Simulation summary

compound, space group, system, theory, result, experiment
Cd2Zn2TeSe3, C2, -, r2SCAN+rVV10, Pugh ratio (K/G) 2.81; speed of longitudinal sound waves 3.86 km s⁻¹; shear sound velocity 1.90 km s⁻¹; Debye velocity 2.13 km s⁻¹; Debye temperature (ΘD) 212 K; minimum lattice thermal conductivity κ_min 0.48 W/m-K, -
SrLa2Bi9, P4/mmm, -, r2SCAN+rVV10, occupied Bi 6p band centre relative to EF -2.67 eV, -
PtSc6Se5, C2/m, -, r2SCAN, solar absorptivity of the opaque material 58 %; fraction of daylight transmitted by a 10-nm-thick film 50 %; width of the hyperbolic region 0.00 eV; average imaginary part of the interband relative permittivity (800–2500 nm) 23, -
La2PtAg, P4/mmm, -, r2SCAN, Vzz(La) 0.50 ×10²¹ V/m²; electric field gradient asymmetry η at the lanthanum nucleus 0.00; La quadrupolar coupling magnitude 2.48 MHz; frequency of the uppermost La NQR line 0.531 MHz; Vzz(Ag) 2.18 ×10²¹ V/m²; electric field gradient asymmetry η at the silver nucleus 0.00, -
La2ZnSn, P21/m, -, r2SCAN, "Drude plasma energy ħΩ_p 1.60 eV; vF,rms 2.27 ×10⁵ m/s; figure of merit ρ0λ 47.1 ×10⁻¹⁶ Ω m²; lowest plasma frequency ωp 0.81 eV; plasma frequency along the direction where it is highest 2.11 eV; ρλ product along the best axis 28.2 ×10⁻¹⁶ Ω m²", -
Ba2ZnTeO6, Fm-3m, -, DD-RSH-CAM with spin-orbit coupling, theoretical band gap 3.96 eV, "Ba2ZnTeO6 (12-layer polytype, R-3m): band gap 3.52 eV (powder, UV-visible absorption)"
Zr3SbSe8, R-3m, -, r2SCAN+rVV10, mean Bader basin volume V_Bader of Zr 13.4 Å³; mean Bader basin volume V_Bader of Sb 18.9 Å³; mean Bader basin volume V_Bader of Se 32.6 Å³, -
Al2TiI4Br4, C2/m, -, r2SCAN+U+rVV10 shifted to the HSE06 gap, "photon energy hν at the 1 per micron onset of direct absorption 4.07 eV; theoretical absorption onset relative to the band gap 1.13 eV; photon energy hν at the 10 per micron onset of direct absorption 4.25 eV; α_direct at λ = 589 nm 0.00 per μm; ideal solar cell efficiency η (thickness L = 0.5 μm, direct absorption) 0.6 %", -
WMnCoIr, Pmmm, -, r2SCAN, ρλ along the worst axis 13.0 ×10⁻¹⁶ Ω m²; spin polarisation of the current -10 %, -
eta-AuSn4, Ccce, +0.8% strain applied along the [001] axis, r2SCAN+SOC, density of electronic states g(E) within roughly 0.2 eV on either side of the Fermi level 0.413 states/eV per atom; total energy per atom referenced to zero strain 0.372 meV per atom; stress along the uniaxial loading direction (positive for tension) 0.589 GPa, -
C7H11ClCuN2O, P-1, -, r2SCAN+rVV10, energy above hull (E_hull) 212 meV per atom; cohesive energy 4.45 eV/atom; density ρ 1.86 g/cm³, -
B2 AuZn, -, -, r2SCAN, rms atomic displacement of gold per Cartesian direction at 298 K 0.144 Å; rms atomic displacement of zinc per Cartesian direction at 298 K 0.142 Å, -